1. Re (Fm-3m): DFT (r2SCAN) atomic volume 14.7 Å³/atom; vs experiment: Re (P63/mmc): volume = 14.71 Å³/atom (diffraction)
2. SrSb3 (Pm-3m): r2SCAN+rVV10 atomic volume 28.6 Å³/atom
3. CN3Th4 (Pm-3m): DFT (r2SCAN) atomic volume 17.8 Å³/atom
4. CdCl2 (Pnnm): DFT (PBE) atomic volume 26.1 Å³/atom; vs experiment: CdCl2 (R-3m): volume = 24.94 Å³/atom (diffraction)
5. Cu7O8Rh2 (C2/m): DFT (r2SCAN) atomic volume 12.5 Å³/atom
6. Hg2HfF8 (I-42m): DFT (r2SCAN) atomic volume 14.1 Å³/atom
7. K2Se3Sn (P-1): r2SCAN+rVV10 atomic volume 32.5 Å³/atom
8. ordered AlP0.5As0.5 (P3m1), biaxially strained by -2.4% in the (11-20) plane: DFT (r2SCAN) atomic volume 21.1 Å³/atom
9. Au5Ba4Cs (Cmcm): DFT (PBE) atomic volume 36.0 Å³/atom
10. LiThPbSb (P4/nmm): r2SCAN+rVV10 atomic volume 26.1 Å³/atom
11. AgLi (I41/amd): DFT (PBEsol) atomic volume 15.5 Å³/atom; vs experiment: AgLi (Pm-3m): volume = 15.90 Å³/atom (diffraction)
12. ordered MgS0.5Te0.5 (P-4m2): r2SCAN+rVV10 atomic volume 27.4 Å³/atom